Simulation summary

| Crystal | Space group | Case | Functional | Remark | Result | experiment |
|---|---|---|---|---|---|---|
| hexagonal close-packed strontium | - | - | CHGNet 0.3.0 (machine-learned potential) | - | atomic volume 54.8 A^3/atom | Sr (Fm-3m): volume 56.32 Å³/atom (diffraction) |
| LuRuGe | Pnma, no. 62 | - | r2SCAN | - | crystal density 10.84 g/cc; cohesion energy 5.59 eV atom⁻¹; DOS at the Fermi level 0.77 per eV per atom | - |
| HfSnTiN3 | I4mm | - | r2SCAN | - | atomic volume 11.7 A^3/atom | - |
| K3Ba2SrBi3 | Imm2, no. 44 | - | r²SCAN+rVV10 | - | crystal density 4.38 g/cc; energy relative to competing phases 76 meV atom⁻¹; cohesion energy 2.71 eV atom⁻¹ | - |
| YBiTe3 | P21/m | - | r²SCAN+rVV10 | - | atomic volume 35.1 A^3/atom | - |
| GdOs2B2 | Fddd, no. 70 | - | PBE | - | crystal density 12.50 g/cc; energy relative to competing phases -36 meV atom⁻¹; cohesion energy 7.05 eV atom⁻¹; DOS at the Fermi level 0.31 per eV per atom | - |
| Na3BO3 | P-1 | - | r2SCAN | - | calculated smallest valence-to-conduction band separation at the same k-point 3.83 eV | - |
| wurtzite AlN | P63mc | at 10 GPa | PBEsol | - | length of lattice vector a 3.071 Å; lattice parameter c 4.897 Å; crystal density 3.405 g/cc; ⟨dNN⟩ 1.863 Å; minimum distance from N to its nearest neighbors 1.863 Å; maximum distance from N to its first-shell neighbors 1.876 Å | AlN (P63mc) at ambient pressure: a = 3.112, c = 4.982 Å (300 K), density 3.2 g/cm³ (theoretical density) |
| L10 PtZn | P4/mmm, no. 123 | - | r2SCAN | - | electrical resistivity at 300 K 3.2 micro-ohm cm | - |
| GaBN2 | P3m1, no. 156 | - | r²SCAN+rVV10 | doubtful | mh* (harmonic average over directions) 0.535 mₑ | - |
| K2Mo2O7 (potassium dimolybdate) | P21/c, no. 14 | - | r²SCAN+rVV10 | - | atomic volume 14.2 A^3/atom | K2Mo2O7 (P-1): volume 15.79 Å³/atom (diffraction) |
| LiLa2TaO6 | P21/c | - | HSE06 | - | calculated smallest valence-to-conduction band separation at the same k-point 5.64 eV | - |
| ErZnF5 | Immm | - | PBEsol | - | crystal density 6.82 g/cc | - |
| ZnHgSe2 | P-4m2, no. 115 | - | r2SCAN | - | mh* (harmonic average over directions) 0.110 mₑ | - |
| SnGe3 | P-3m1 | +4.5% biaxial strain in the (0001) plane, other dimensions held | PBE | - | lowest zone-centre optic mode frequency (negative when imaginary) 37.84 cm^-1 | - |
| LaRu | Pm-3m | - | r²SCAN+rVV10 | - | net spin moment 0.00 μB/atom | - |
| Ca2AlTaO6 | R-3, no. 148 | - | r2SCAN | - | net spin moment 0.00 μB/atom | - |
| HfNbHS4 | P63/mmc, no. 194 | - | r²SCAN+D4, averaged at 300 K | - | direction-averaged hole mass 0.46 mₑ | - |
| Mg4Co2GeO8 | P4/nmm, no. 129 | - | r²SCAN+U | - | crystal density 4.61 g/cc; energy relative to competing phases 12 meV atom⁻¹ | - |
| PbLa2S4 | I-42d | - | r2SCAN | - | clamped-ion dielectric permittivity ε(∞) 8.30; minimum optical vibrational frequency 32 cm^-1; highest zone-centre vibrational frequency including the LO shift 291 cm^-1 | - |
| Mg13Ni2Pb2 | Immm, no. 71 | - | r2SCAN | - | net spin moment 0.00 μB/atom | - |
| BaAg2S2 | P-3m1 | - | HSE06 | - | calculated bandgap 1.96 eV | - |
| NiCu6 | C2/m | (100) surface, 8.4 Å film | MS2 | - | E_vac − EF 4.63 eV | - |
| V2Ni7Si | C2/m, no. 12 | - | PBE | - | atomic volume 11.2 A^3/atom | - |